Computed values

Within r²SCAN, CrCe2N3 (Immm, orthorhombic) is found to have a principal component of the electric field gradient at the chromium site of -9.03 ×10²¹ V/m², an electric field gradient asymmetry η at the chromium nucleus of 0.92, a magnitude of CQ(Cr) of 32.8 MHz and a highest nuclear quadrupole resonance frequency of chromium of 18.6 MHz.

TaAgF6 (C2/m, monoclinic) was studied in r²SCAN, where its electron effective mass along b equals 3.5 mₑ, its electron eff. mass (9° off the (100) normal) equals 6.3 mₑ and its me* at 9° from c equals 7.1 mₑ.

In4B2N4AsP (Cm) (on the lattice of Ga4B2N4AsP) was studied in vdW-DF-cx (remark: doubtful: the gap is so narrow that the bands may be crossed or inverted), where its theoretical Eg^dir equals 0.069 eV.

Within r²SCAN, V3Ti (Fm-3m, cubic) is found to have a Ti 3d contribution to N(EF) in states per eV per Ti atom of 1.12 and a V 3d contribution to N(EF) in states per eV per V atom of 1.02.

IrCoFe4Si2 (P-4m2, tetragonal) was studied in r²SCAN, where its dNN(Fe–Co) equals 2.41 angstrom, its shortest Fe–Fe distance equals 2.41 angstrom, its dNN(Fe–Si) equals 2.43 angstrom and its dNN(Ir–Si) equals 2.49 angstrom.

Within HSE, Pb2Si3Ge5 (R3m, rhombohedral) (using the Sn2Si3Ge5 cell parameters) is found to have a density of electronic states g(E) within roughly 0.2 eV on either side of the Fermi level of 0.055 states/eV per atom.

Within r2SCAN shifted to the HSE06 gap, VAgS2 (P-6m2, hexagonal) is found to have a theoretical absorption onset relative to the band gap of 0.16 eV, a direct absorption onset at α = 10 μm⁻¹ of 0.92 eV, a direct absorption coefficient at 589 nm of 32 per μm and an ideal PCE at 0.5 μm absorber thickness (direct transitions only) of 10.0 %.

6H-SiC (sheared by +2.25% between the [1-100] and [11-20] axes) was studied in Tersoff (force field), where its E_strain equals 2.955 meV per atom and its shear component of the stress tensor equals 4.063 GPa.

Within r²SCAN, MnCo3Se4 (P-43m, cubic) is found to have an energy offset ΔE to the next same-spin valence band of 0.18 eV.

A dilute Cu solute in Hf3TaC3N (Pm-3m) was studied in r²SCAN, where its Cu solution enthalpy equals 2.82 eV, its enthalpy of solution of Cu at saturation equals 2.82 eV, its volume change per Cu solute atom equals -1.3 Å³ and its solution enthalpy difference (at saturation minus from the element) equals 0.00 eV.

Within HSE06 + spin-orbit coupling, holes in KSb2 (C2/m) is found to have a maximum PF/τ at room temperature of 22 ×10¹⁰ W/(m K² s), a maximum PF/τ at 600 K of 39 ×10¹⁰ W/(m K² s) and a maximum PF/τ at 900 K of 49 ×10¹⁰ W/(m K² s).

Within r²SCAN, C15H13NO7S (P-1) is found to have a band gap Eg neglecting spin-orbit coupling (r2SCAN) of 2.26 eV.

The (131) surface of SrLu2O4 (Cmcm) was studied in r²SCAN, where its γ_surf equals 1.19 J/m^2.

A neutral O vacancy in alpha-Sr2VO4 (I4/mmm) (site 4c at 0 0.5 0, O-rich) was studied in r2SCAN+U, where its net moment change equals 0.0 μB.

Mo2Ta5 (I4/mmm, tetragonal) was studied in optB86b-vdW, where its density of electronic states g(E) within roughly 0.2 eV on either side of the Fermi level equals 1.014 states/eV per atom.

hexagonal delafossite CuYO2 (ε_biax = -4.5% in the (0001) plane) was studied in HSE, where its theoretical Eg^dir equals 4.089 eV, its median optical transition energy equals 9.203 eV, its E_strain equals 44.76 meV per atom and its mean in-plane stress σ∥ (positive = tensile) equals -10.69 GPa.

The (10-13) surface plane of Be3SrO4 (P-62c, hexagonal) was studied in r²SCAN, where its γ_surf equals 1.38 J/m^2.

Within r2SCAN+U, the (11-1) surface plane of ScNiSr3O6 (C2/c, monoclinic) (top layer 2 Sr, then O) is found to have a direction-averaged surface stress (tensile positive) of 0.9 N/m.

Within r²SCAN, SnTiRh2 (I4/mmm, tetragonal) is found to have a bulk modulus B of 203 GPa.

Fe2SrBaO6 (P4/mmm, tetragonal) was studied in r2SCAN+U, where its bulk modulus B equals 157 GPa.

SnSe2 (Fd-3m, cubic) was studied in HSE, where its theoretical band gap equals 0.93 eV. In experiments on SnSe2 (1T layered hexagonal (trigonal), P-3m1), the band gap is 1.0 eV (optical absorption).

AlB2-type CrB2 was studied in revPBE+D3, where its heat of formation equals -0.43 eV/atom. In the lab, CrB2 (P6/mmm) shows a formation enthalpy of -0.449 eV/atom (298 K).

Within r2SCAN+U, FeCrF6 (R-3) (remark: without LO-TO splitting) is found to have a maximum zone-center phonon frequency (no LO-TO splitting) of 631 cm^-1.

V3Ni12Al (P-6m2) was studied in r²SCAN, where its average volume per atom equals 10.9 A^3/atom.